First-principles data

Be2SiON2 [I-4m2] was studied in r²SCAN, harmonic, at constant volume, where its constant-volume heat capacity at 298 K (r2SCAN, harmonic approximation) equals 75.6 J/(mol K). Within PBEsol, harmonic, LaAu2Si2 [I4/mmm] (element: Au) is found to have an edge ratio ν_high/ν_low of the lowest-frequency vibrational band gap calculated with PBEsol (1 if no gap opens) of 1.62, a PBEsol zero-point energy of 30.1 meV per atom, a PBEsol vibrational entropy S_vib at 298 K of 188.0 J/(mol K), an average Au vibrational frequency (PBEsol) of 75 cm^-1, an average force constant of the Au atoms from DFT-PBEsol of 84 N/m and a DFT-PBEsol per-axis ⟨u²⟩^(1/2) of Au at T = 0 K of 0.0359 Å. Within r²SCAN, harmonic, Ga2O3 [Cc] is found to have a band-edge frequency ratio f_upper/f_lower of the first phononic bandgap calculated with r2SCAN (1 if no gap exists) of 1, a DFT-r2SCAN zero point energy of 72.3 meV per atom and a r²SCAN-calculated S_vib at 298 K of 87.0 J/(mol K). As measured, Ga2O3 (C2/m) has a standard entropy of 85 J/(mol K) (298.15 K, evaluated compilation). Within PBEsol, harmonic, HfTiH3 [Cmme] (element: H) is found to have an edge ratio ν_high/ν_low of the lowest-frequency vibrational band gap calculated with PBEsol (1 if no gap opens) of 3.74, a PBEsol zero-point energy of 153.3 meV per atom, a PBEsol vibrational entropy S_vib at 298 K of 71.0 J/(mol K), an average H vibrational frequency (PBEsol) of 1262 cm^-1, an average force constant of the H atoms from DFT-PBEsol of 95 N/m and a DFT-PBEsol per-axis ⟨u²⟩^(1/2) of H at T = 0 K of 0.1178 Å. Er3Tl [Pm-3m] was studied in PBEsol, quasi-harmonic to first order, at constant pressure, with the electrons' part, if any, where its PBEsol specific heat at constant pressure at 300 K equals 104.0 J/(mol K). Within PET-OMat, anharmonic (SCPH), on a structure that the potential relaxed and DFT didn't, Cs2KBi [P63/mmc] (temperature: 600) is found to have a MLP-based SCPH phonon entropy Sph at 600 K of 320.0 J/(mol K), a temperature above which the structure is dynamically stable by SCPH with a machine-learning interatomic potential of 0.0 K and an anharmonicity measure σ^A at 600 K without zero-point motion (SCPH, machine-learned potential) of 0.50. fluorite-type BaCl2 was studied in PET-MAD, harmonic (on a structure that the potential relaxed and DFT didn't), where its upper-to-lower edge frequency ratio of the lowest phonon band gap (machine-learning potential, 1 if no gap) equals 1, its EZP (ML potential) equals 22.5 meV per atom, its MLIP vibrational entropy S_vib at 298 K equals 123.0 J/(mol K) and its harmonic heat capacity at 298 K by a learned potential equals 72.6 J/(mol K). Measurements on BaCl2 (Pnma) find a standard entropy of 123.7 J/(mol K) (298.15 K, evaluated compilation) and a heat capacity of 75.1 J/(mol K) (298.15 K). K3BaSbTe [P-6m2] was studied in r²SCAN+rVV10, quasi-harmonic to first order, at constant pressure, with the electrons' part, if any, where its r2SCAN isobaric heat capacity at 300 K equals 155.4 J/(mol K). Within PET-OMAD-S (machine-learned potential), half-Heusler LuNiSb [F-43m] is found to have a mean linear thermal expansivity at 300 K of 11.29 10⁻⁶/K, a Grüneisen parameter at 300 K of 1.750, a heat capacity at 300 K under constant pressure of 73.17 J/(mol K) and an absolute entropy at 298.15 K of 111.90 J/(mol K). Within GGA-PBEsol, NaSnN [P63mc] is found to have a lowest optical phonon frequency at Γ (imaginary shown as negative) of 36.50 cm^-1, a mean linear thermal expansivity at 300 K of 14.67 10⁻⁶/K, a linear thermal expansivity normal to the c-axis at 300 K of 11.31 10⁻⁶/K, a c-axis coefficient of thermal expansion (CTE) at 300 K of 21.40 10⁻⁶/K, a Grüneisen parameter at 300 K of 1.156 and a heat capacity at 300 K under constant pressure of 65.79 J/(mol K). Within PBEsol, harmonic, at constant volume, Cs3GaTe3 [P63/m] is found to have a harmonic lattice specific heat at 298 K computed with the PBEsol functional of 171.5 J/(mol K). Within PBEsol, harmonic, MnNiP [P4/nmm] (element: Ni) is found to have an edge ratio ν_high/ν_low of the lowest-frequency vibrational band gap calculated with PBEsol (1 if no gap opens) of 1.19, a PBEsol zero-point energy of 47.1 meV per atom, a PBEsol vibrational entropy S_vib at 298 K of 71.1 J/(mol K), a harmonic lattice specific heat at 298 K computed with the PBEsol functional of 65.4 J/(mol K), an average Ni vibrational frequency (PBEsol) of 228 cm^-1 and a DFT-PBEsol per-axis ⟨u²⟩^(1/2) of Ni at T = 298 K of 0.066 Å. Within PET-MAD, anharmonic (SCPH), at 300 K, on a structure that the potential relaxed and DFT didn't, calcite-type GaBO3 (temperature: 300) is found to have a SCPH atomic volume at 300 K using a machine learning interatomic potential of 8.69 Å3/atom and a MLP-based SCPH phonon entropy Sph at 300 K of 63.0 J/(mol K). In the lab, it shows a volume of 8.53 Å³/atom (100 K, diffraction). Ir3Ni [P-6m2] was studied in PET-OMAD-S (machine-learned potential), where its absolute entropy at 298.15 K equals 135.16 J/(mol K). rock-salt SnAs was studied in GGA-PBEsol, where its mean linear thermal expansivity at 300 K equals 15.59 10⁻⁶/K, its Grüneisen parameter at 300 K equals 2.003, its heat capacity at 300 K under constant pressure equals 50.50 J/(mol K) and its absolute entropy at 298.15 K equals 84.84 J/(mol K). Within GGA-PBEsol, La4O4SeS [C2/m] is found to have a mean linear thermal expansivity at 300 K of 9.391 10⁻⁶/K, a Grüneisen parameter at 300 K of 1.567, a heat capacity at 300 K under constant pressure of 225.1 J/(mol K) and an absolute entropy at 298.15 K of 277.0 J/(mol K). Within GGA-PBEsol, La3YS4 [Pm-3m] is found to have a mean linear thermal expansivity at 300 K of 10.40 10⁻⁶/K, a Grüneisen parameter at 300 K of 1.741, a heat capacity at 300 K under constant pressure of 191.36 J/(mol K) and an absolute entropy at 298.15 K of 260.80 J/(mol K). Within PET-OMAD-S (machine-learned potential), Li2AuSn [F-43m] (at 16 GPa) is found to have a lowest optical phonon frequency at Γ (imaginary shown as negative) of 173.4 cm^-1, a mean linear thermal expansivity at 300 K of 9.154 10⁻⁶/K, a Grüneisen parameter at 300 K of 1.488, a heat capacity at 300 K under constant pressure of 86.72 J/(mol K) and an absolute entropy at 298.15 K of 111.36 J/(mol K). Within PET-OMAD-S (machine-learned potential), TlBiS2 [R-3m] (at 2 GPa) is found to have a lowest optical phonon frequency at Γ (imaginary shown as negative) of 48.47 cm^-1, a mean linear thermal expansivity at 300 K of 17.86 10⁻⁶/K, a Grüneisen parameter at 300 K of 1.703, a heat capacity at 300 K under constant pressure of 98.64 J/(mol K) and an absolute entropy at 298.15 K of 174.04 J/(mol K). NaHgSb [P63mc] was studied in PET-OMAD, quasi-harmonic to first order, at constant pressure, on a structure that the potential relaxed and DFT didn't, where its constant-pressure heat capacity at 300 K from a machine-learning potential equals 74.7 J/(mol K). LiSr3SbO6 [R-3c] (element: Sb) was studied in r²SCAN, harmonic, at constant volume, where its constant-volume heat capacity at 298 K (r2SCAN, harmonic approximation) equals 226 J/(mol K). Within a learned potential, harmonic, at constant volume, on a structure that the potential relaxed and DFT didn't, AgLaTe2 [P-421m] is found to have a harmonic heat capacity at 298 K by a learned potential of 98.0 J/(mol K). Within GGA-PBEsol, scheelite-type BaMoO4 [I41/a] (at 6 GPa) is found to have a lowest optical phonon frequency at Γ (imaginary shown as negative) of 68.40 cm^-1, a mean linear thermal expansivity at 300 K of 7.622 10⁻⁶/K, a Grüneisen parameter at 300 K of 0.950, a heat capacity at 300 K under constant pressure of 115.62 J/(mol K) and an absolute entropy at 298.15 K of 141.24 J/(mol K). In the lab, BaMoO4 (I41/a) at ambient pressure shows a linear thermal expansion coefficient of 8.53 10⁻⁶/K (powder, 298 to 1273 K, high-temperature X-ray diffraction), a heat capacity of 114.7 J/(mol K) (298 K) and a standard entropy of 33 cal/(mol K) (298 K). body-centered cubic Na was studied in GGA-PBEsol (remark: doubtful), where its mean linear thermal expansivity at 300 K equals 54.84 10⁻⁶/K, its Grüneisen parameter at 300 K equals 1.139, its heat capacity at 300 K under constant pressure equals 26.25 J/(mol K) and its absolute entropy at 298.15 K equals 48.72 J/(mol K). As measured, it has a linear thermal expansion coefficient of 71 10⁻⁶/K (298 K, CRC Handbook value), a Grüneisen parameter of 1.3, a heat capacity of 28.4 J/(mol K) (293 K) and a standard entropy of 51.21 J/(mol K) (298 K). Within r²SCAN+rVV10, harmonic, orthorhombic ZnGeN2 (element: Ge) is found to have a band-edge frequency ratio f_upper/f_lower of the first phononic bandgap calculated with r2SCAN (1 if no gap exists) of 1.35, a DFT-r2SCAN zero point energy of 77.8 meV per atom, a r²SCAN-calculated S_vib at 298 K of 67.2 J/(mol K), a Ge phonon band center from r2SCAN of 284 cm^-1, a r²SCAN average force constant of germanium of 455 N/m and a 1D u_rms(Ge) at 0 K (r2SCAN) of 0.0326 Å. Within r²SCAN+rVV10, harmonic, Pa3Ir3Sb4 [I-43d] (element: Sb) is found to have a band-edge frequency ratio f_upper/f_lower of the first phononic bandgap calculated with r2SCAN (1 if no gap exists) of 1, a DFT-r2SCAN zero point energy of 22.5 meV per atom, a r²SCAN-calculated S_vib at 298 K of 405 J/(mol K), a Sb phonon band center from r2SCAN of 145 cm^-1, a r²SCAN average force constant of antimony of 163 N/m and a 1D u_rms(Sb) at 0 K (r2SCAN) of 0.0331 Å. SrRuPH [P4/nmm] was studied in a learned potential, quasi-harmonic to first order, at constant pressure, on a structure that the potential relaxed and DFT didn't, where its constant-pressure heat capacity at 300 K from a machine-learning potential equals 74.4 J/(mol K). α-Ti was studied in PET-OMAD-S (machine-learned potential), where its lowest optical phonon frequency at Γ (imaginary shown as negative) equals 135.9 cm^-1, its mean linear thermal expansivity at 300 K equals 3.926 10⁻⁶/K, its Grüneisen parameter at 300 K equals 0.553, its heat capacity at 300 K under constant pressure equals 23.33 J/(mol K) and its absolute entropy at 298.15 K equals 30.18 J/(mol K). In experiments on Ti (P63/mmc), the linear thermal expansion coefficient is 8.9 10⁻⁶/K (in-plane of sheet), the Grüneisen parameter is 1.2, the heat capacity is 25 J/(mol K) (hcp, 300 K) and the standard entropy is 30.7 J/(mol K) (hexagonal, 298 K). Within GGA-PBEsol, Ag3Pt [Pm-3m] is found to have a mean linear thermal expansivity at 300 K of 13.29 10⁻⁶/K, a Grüneisen parameter at 300 K of 2.425, a heat capacity at 300 K under constant pressure of 100.40 J/(mol K) and an absolute entropy at 298.15 K of 160.76 J/(mol K). Within PET-MAD, by thermodynamic integration, A15 Nb3Bi is found to have a melting temperature Tm calculated with a foundation potential of 1469 K, a latent heat of fusion (universal MLIP) of 83.2 kJ/mol and a volume change on melting (universal potential) of 17.4 %. Within PET-OMAD-S (machine-learned potential), AlIn3Sb4 [P-43m] is found to have a mean linear thermal expansivity at 300 K of 6.108 10⁻⁶/K, a Grüneisen parameter at 300 K of 0.659, a heat capacity at 300 K under constant pressure of 191.60 J/(mol K) and an absolute entropy at 298.15 K of 331.04 J/(mol K). Within GGA-PBEsol, TiMoN2 [P-6m2] is found to have a lowest optical phonon frequency at Γ (imaginary shown as negative) of 246.1 cm^-1, a mean linear thermal expansivity at 300 K of 4.738 10⁻⁶/K, a linear thermal expansivity normal to the c-axis at 300 K of 5.238 10⁻⁶/K, a c-axis coefficient of thermal expansion (CTE) at 300 K of 3.737 10⁻⁶/K, a Grüneisen parameter at 300 K of 1.518 and a heat capacity at 300 K under constant pressure of 72.48 J/(mol K).